r²SCAN+rVV10 run on Mg2AsI (R-3m) finished: atomic volume = 24.7 A^3/atom
HSE06 run on Rb2LiSc5Ta2W6O32 (P2) finished: atomic volume = 12.6 A^3/atom
PET-MAD-S 1.6 (machine-learned potential) run on ordered Ba0.25Sr0.75InAs0.5P0.5 (Cm), 2 + 2 superlattice finished: atomic volume = 31.1 A^3/atom
r²SCAN+rVV10 run on Al3SbP2 (Cc) finished: atomic volume = 22.9 A^3/atom
r2SCAN run on ordered Hf0.25Zr0.75N (C2/m), -0.75% uniaxial strain along [100] finished: atomic volume = 11.9 A^3/atom
BLYP run on ordered Mg0.8Hg0.2S (R3m) finished: atomic volume = 25.1 A^3/atom
r2SCAN run on rutile-type OsO2 finished: atomic volume = 10.6 A^3/atom; vs measured: volume = 10.75 Å³/atom (diffraction)
r²SCAN+D3(BJ) run on TaSeS (R3m), R3m order with 15% unlike pairs finished: atomic volume = 20.7 A^3/atom
r²SCAN+SOC run on CdGeBi2 (I-42d) finished: atomic volume = 35.3 A^3/atom
r2SCAN run on Sr2YPtO6 (Fm-3m) finished: atomic volume = 14.0 A^3/atom
r2SCAN run on Li2CuBiS4 (I-42m) finished: atomic volume = 21.4 A^3/atom
r²SCAN+U run on NaCr2Cl6 (C2/m) finished: atomic volume = 23.2 A^3/atom
PET-MAD-S 1.6 (machine-learned potential) run on wurtzite AlSb finished: atomic volume = 29.5 A^3/atom; vs measured: AlSb (F-43m): volume = 28.86 Å³/atom (diffraction)
r²SCAN+rVV10 run on KCmSe2 (R-3m) finished: atomic volume = 29.7 A^3/atom
r2SCAN run on Ag4Cu3F10 (I4/mmm) finished: atomic volume = 12.8 A^3/atom
mBEEF run on Ru3Co2Al5 (P4/mmm) finished: atomic volume = 12.4 A^3/atom
r2SCAN run on CrIr3 (Pm-3m), +1% uniaxial strain along [111] finished: atomic volume = 13.9 A^3/atom
r2SCAN run on ordered Ba0.25Sr0.5Ca0.25Te (P2/m) finished: atomic volume = 38.1 A^3/atom
PET-OMat-S (machine-learned potential) run on RhNi7 (Fm-3m) finished: atomic volume = 11.3 A^3/atom
r²SCAN+D3(BJ) run on SnHg2Zn2Te5 (R3m) finished: atomic volume = 33.6 A^3/atom
r²SCAN+rVV10 run on CsTlBr2 (R-3m) finished: atomic volume = 41.1 A^3/atom
r2SCAN run on UHg2 (P6/mmm) finished: atomic volume = 23.9 A^3/atom; vs measured: volume = 23.00 Å³/atom (diffraction)
vdW-DF-cx run on Sn2S3 (R-3m) finished: atomic volume = 22.7 A^3/atom; vs measured: Sn2S3 (Pnma): volume = 23.28 Å³/atom (diffraction)
r²SCAN+rVV10 run on Li2ZnGeO4 (Pc) finished: atomic volume = 10.7 A^3/atom
r2SCAN run on GaAl2N3 (Cm) finished: atomic volume = 10.7 A^3/atom
TM run on Cs2TiBr6 (Fm-3m) finished: atomic volume = 33.0 A^3/atom
HSE06 run on Ta4AlW5 (P4/mmm) finished: atomic volume = 16.5 A^3/atom
r2SCAN run on FeCoP2 (P2_1/m) finished: atomic volume = 11.2 A^3/atom
r²SCAN+rVV10 run on CsAg2Cl3 (Immm) finished: atomic volume = 27.5 A^3/atom
LDA run on Sc4C2SbP (P-6m2) finished: atomic volume = 15.9 A^3/atom
r2SCAN run on ordered Sc0.5Ga0.5N (Cm), +1% uniaxial strain along [010] finished: atomic volume = 12.5 A^3/atom
PET-OMat-S (machine-learned potential) run on TiPtAl (P63/mmc) finished: atomic volume = 15.5 A^3/atom